Ag2AuRhS4 (space group Pbam); hybrid DFT (HSE06); computed smallest direct gap: 1.74 eV; calculated density: 6.73 g/cm3; ΔE vs. competing phases: 39 meV per atom
Li3Sc3HfSe8 (space group R-3m); r²SCAN shifted to the HSE06 gap; computed absorption onset relative to the band gap: 0.83 eV; direct optical absorption onset E_onset at 10 μm⁻¹: 2.75 eV; linear absorption coefficient (direct transitions, 589 nm): 0.46 per μm; ideal solar cell efficiency for a 0.5 μm thick absorber with direct absorption only: 13.9 %
Mn2PuSe4 (space group Cmcm); DFT (r2SCAN); average Bader volume per Mn atom: 11.9 Å^3; average Bader volume per Pu atom: 20.9 Å^3; average Bader volume per Se atom: 28.0 Å^3
Zr8Al2C3N3 (space group P-3m1); DFT (r2SCAN); plasma frequency: 2.62 eV; rms Fermi velocity ⟨v_F²⟩^(1/2): 3.89 ×10⁵ m/s; resistivity–mean free path product (ρλ): 29.4 ×10⁻¹⁶ Ω m²; ħω_p,min: 1.90 eV; ħω_p (max): 2.91 eV; ρλ along the most favorable axis: 24.4 ×10⁻¹⁶ Ω m²
ZrWC (space group P-62m); LAK; computed energy band gap: 0.00 eV
ordered TlSr0.5Ca0.5Br3 (space group R3); r²SCAN+rVV10 shifted to the HSE06 gap; ordinary index n_o at 589 nm (E ⊥ c): 1.94; refractive index for 589 nm light polarised parallel to the c-axis: 1.90
La2AuAl7 (space group P4mm), neutral vacancy on the Au sublattice (V_Au), 40 atoms per supercell, pure elements as reference; DFT (PBEsol); formation energy: 2.23 eV
Rb2AgLuF6 (space group Fm-3m); DD-r²SCANH; strong-absorption edge at α = 10 × 10⁴ cm⁻¹: 10.41 eV; reflectivity R(λ = 589 nm): 2.794 %; optical constant n at 589 nm: 1.401; k (589 nm): 0.000; optical constant n at 193 nm: 1.453; k (193 nm): 0.000
RhAuSn3 (space group R3m); DFT (r2SCAN); K_0: 92 GPa
TiW5Re4 (space group R-3m); r²SCAN, for the best-conducting or the mean polarisation (remark: above a zero of ε1 at 0.59 eV that is too damped to count); energy of the lowest-lying plasmon mode for the most conducting or the mean polarization: 16.21 eV
zinc chromite (space group Fd-3m); r²SCAN+U; maximum integrated spin magnetization within an atomic sphere: 2.43 μ_B; altermagnetic stabilisation energy, min E_other − min E_AM: -2.2 meV per magnetic atom
Co4AlGe (space group Pmc2_1); DFT (r2SCAN); net magnetization: 0.78 μB/atom
lead(IV) oxide (space group C2/m); r²SCAN + SOC (remark: The undoped crystal's own electrons and holes change the coefficient by 10 μV/K or more up to 10¹⁹ per cm³ at 300 K, up to 10²⁰ at 600 K and up to 10²¹ at 900 K, and the second set's often at heavier doping and lower temperature too. Those values, of which some even have their sign reversed, hang on the gap, and on giving electrons and holes the same relaxation time. r2SCAN usually makes a gap too narrow. HSE06 gives these bands a gap of 0.77 eV); Seebeck coefficient along the maximum-conductivity direction at zero doping and T = 300 K: -130 μV/K; Seebeck coefficient along the maximum-conductivity direction at zero doping and T = 600 K: -87 μV/K; Seebeck coefficient along the maximum-conductivity direction at zero doping and T = 900 K: -80 μV/K; undoped Seebeck coefficient along the second-best conducting direction at 300 K: -172 μV/K; undoped Seebeck coefficient along the second-best conducting direction at 600 K: -119 μV/K; undoped Seebeck coefficient along the second-best conducting direction at 900 K: -108 μV/K
t-selenium; r²SCAN+rVV10; computed smallest direct gap: 1.22 eV; vs measured: smallest direct gap 1.95 eV (at an unstated temperature)
Gd2Re3B6 (space group C2/c); DFT (r2SCAN); Gd 5d partial density of states at the Fermi level per eV per Gd atom: 0.31; Gd 4f partial density of states at the Fermi level per eV per Gd atom: 0.054; Re 5d partial density of states at the Fermi level per eV per Re atom: 0.79; B 2p partial density of states at the Fermi level per eV per B atom: 0.12
Cs2Mn3PuF12 (space group C2/m); r²SCAN+U; plasma frequency: 0.89 eV; rms Fermi velocity ⟨v_F²⟩^(1/2): 0.99 ×10⁵ m/s; resistivity–mean free path product (ρλ): 121 ×10⁻¹⁶ Ω m²; ħω_p,min: 0.06 eV; ħω_p (max): 1.11 eV; ρλ along the most favorable axis: 82.0 ×10⁻¹⁶ Ω m²
Y2HfSi2 (space group P4/mbm); DFT (r2SCAN); Y 4d electron count per atom (filled states): 2.2; occupied Y 4d band center relative to the Fermi level: -2.03 eV; Hf 5d electron count per atom (filled states): 2.8; occupied Hf 5d band center relative to the Fermi level: -1.47 eV; Si 3p electron count per atom (filled states): 3.1; occupied Si 3p band center relative to the Fermi level: -2.57 eV
tetragonal sodium aluminum hydride; HISS; computed energy band gap: 6.36 eV
Ba4ZnO (space group Cmcm), (100) surface; DFT (r2SCAN); surface energy σ: 0.28 J/m^2
Ca2Cu(PO4)2 (space group P-1); r²SCAN+U+rVV10; K_0: 74 GPa
iron(III) tantalate(010) slab (space group P2/c), slab: large; the study of adsorption in HSE06+D4 (starting from r²SCAN's structures); E_ads of NH3 (HSE06+D4): -1.21 eV
LaTi3O7 (space group P2_1/m), Cl substituting for O (Cl_O) (site 5 of 7), 1 out of 28; DFT (PBEsol); ΔE_sub: 3.99 eV
TiNiPdGa (space group F-43m); DFT (r2SCAN) (remark: metallic, and in good metals electrons carry most of the heat); Pugh's ductility index (B/G): 6.23; longitudinal elastic wave velocity (v_l): 5.01 km s⁻¹; transverse sound velocity: 1.82 km s⁻¹; mean sound velocity v_m: 2.07 km s⁻¹; Debye temperature T_D: 257 K; lower limit of lattice thermal conductivity: 0.84 W/mK
AgPtTeO6(001) slab (space group C2/c), a half layer of Ag termination above 3 O, from the bulk band edges; DFT (r2SCAN); surface IP: 6.42 eV
C15 ScAl2 (space group Fd-3m); DFT (r2SCAN); phonon energy at which the cumulative resistivity at 77 K reaches 50% of its total: 24 meV
Mg4MnSe5 (space group I-4); r²SCAN+rVV10; average on-site force constant of Mg: 99 N/m; average on-site force constant of Mn: 103 N/m; average on-site force constant of Se: 114 N/m
Nb8Fe (space group Fmmm), at 4 GPa; hybrid DFT (HSE06); mean density of states in a window of roughly ±0.2 eV centred on E_F: 0.763 states/eV per atom
non-crystalline O75W25; hybrid DFT (HSE06) (remark: a learned potential made the glass); computed gap including band-tail states: 3.77 eV
V2AlSb3 (space group P-4m2); DFT (r2SCAN); magnitude of C_Q(Al): 7.83 MHz; highest ν_NQR(Al): 2.35 MHz
Mg4HfSiO8 (space group P3m1); HSE06+BSE; binding energy E_bind of the lowest momentum-direct exciton: 0.824 eV; reflectivity R(λ = 589 nm): 7.874 %; optical constant n at 589 nm: 1.780
SrSe2 (space group I4/mcm); r²SCAN and r²SCAN+rVV10; highest polar LO phonon frequency: 183 cm-1
fluorite-type CoSi2 (space group Fm-3m); vdW-DF2; formation energy: -0.12 eV atom⁻¹; vs measured: formation enthalpy -24.6 kcal/mol, or -0.356 eV/atom (298 K)